crystal, symmetry, case, method, remark, result, measured
MgCuAs2 (magnesium copper arsenide), "Fmmm, No. 69", -, r²SCAN, -, mass density 5.47 g/cm^3, -
K4Ce3O7(O2), Cm, -, r²SCAN, -, shear modulus 29 GPa; Young's modulus 75 GPa, -
Ga2Te2S, Cc, -, HSE06, -, theoretical smallest direct gap 1.74 eV; theoretical band gap including spin-orbit coupling 1.60 eV; theoretical smallest same-k valence-to-conduction gap with SOC 1.61 eV, -
ScAlN2 (scandium aluminum nitride), "R3m, No. 160", "+3% biaxial strain in the (0001) plane, other dimensions held", BEEF-vdW, without LO-TO splitting, highest Γ-point phonon frequency 637 cm⁻¹, -
Ca3Hf3MoN8 (calcium hafnium molybdenum nitride), "R-3m, No. 166", -, r²SCAN, -, "B/G 1.35; longitudinal sound velocity 6.86 km s⁻¹; shear sound velocity 4.18 km s⁻¹; Debye sound velocity vD 4.62 km s⁻¹; Debye temperature θD 581 K; κph,min 1.5 W m-1 K-1", -
Pd3TlH (palladium thallium hydride), "Pm-3m, No. 221", hole transport, r2SCAN + SOC, "The undoped crystal's own electrons and holes change the coefficient by 10 μV/K or more up to 10²¹ per cm³ at 300 K, up to 10²¹ at 600 K and up to 10²¹ at 900 K, and the second set's often at heavier doping and lower temperature too. Those values hang on the overlap, and on giving electrons and holes the same relaxation time. r2SCAN can close a real gap. HSE06 gives these bands no gap", maximum power factor per unit relaxation time (PF/τ) at 300 K 1.2 ×10¹⁰ W/(m K² s); maximum power factor per unit relaxation time (PF/τ) at 600 K 4.5 ×10¹⁰ W/(m K² s); maximum power factor per unit relaxation time (PF/τ) at 900 K 8.7 ×10¹⁰ W/(m K² s), -
Mn-Cu-In compound MnCu4In, "P63mc, No. 186", -, r²SCAN, -, magnetic moment on the manganese atom 4.20 μB; magnetic moment on the indium atom -0.04 μB, "ordered moment = 4.5 μB (for Mn, at 22 K, by neutron diffraction)"
SrCaMg2Cu4, P4/mmm, -1% uniaxial strain along [100], r²SCAN, -, density of states N(E) averaged over approximately EF ± 0.4 eV 0.413 states/eV per atom; energy relative to the unstrained structure 0.346 meV per atom; σ_uniaxial (tensile > 0) -0.300 GPa, -
Na2LiPuCl6 (sodium lithium plutonium chloride), "R3, No. 146", -, r2SCAN+U, -, E_above_hull 30 meV per atom; mass density 3.34 g/cm^3, -
Hf-Ru-Ga compound Hf3Ru4Ga, "Pmmm, No. 47", -, r²SCAN, -, real part of the dielectric function at 633 nm 11; imaginary dielectric function ε2(633 nm) 18, -
Ca-Cu-Sn compound Ca6Cu2Sn7, "C2/m, No. 12", -, r²SCAN, without LO-TO splitting, highest Γ-point phonon frequency 196 cm⁻¹, -
MgZn2WN4 (magnesium zinc tungsten nitride), "I-42m, No. 121", free carriers (electrons), r2SCAN + SOC, -, "max. power factor/τ (Seebeck magnitude ≥ 100 μV/K, T = 300 K) 3.8 ×10¹⁰ W/(m K² s); max. power factor/τ (Seebeck magnitude ≥ 100 μV/K, T = 600 K) 13 ×10¹⁰ W/(m K² s)", -
AgCu2PS4, Pmn21, "Cu vacancy, in the growth that favours it most", r2SCAN with HSE06 band edges, -, "formation energy (charge 0, Fermi level at VBM) 0.40 eV; formation energy (charge -1, Fermi level at VBM) 0.51 eV", -
AgAu2TaTe4 (silver gold tantalum telluride), "P3m1, No. 156", -, r2SCAN+rVV10, -, shear modulus 19 GPa; Young's modulus 53 GPa, -
K2Te (potassium telluride), "Fm-3m, No. 225", -, r2SCAN+rVV10, -, "B/G 2.17; longitudinal sound velocity 3.09 km s⁻¹; shear sound velocity 1.65 km s⁻¹; Debye sound velocity vD 1.85 km s⁻¹; Debye temperature θD 155 K; κph,min 0.28 W m-1 K-1", -
Zr4C2Bi, "R-3m, No. 166", -, r²SCAN, -, interband ε2 at 3 eV 11; interband ε2 at 5 eV 10, -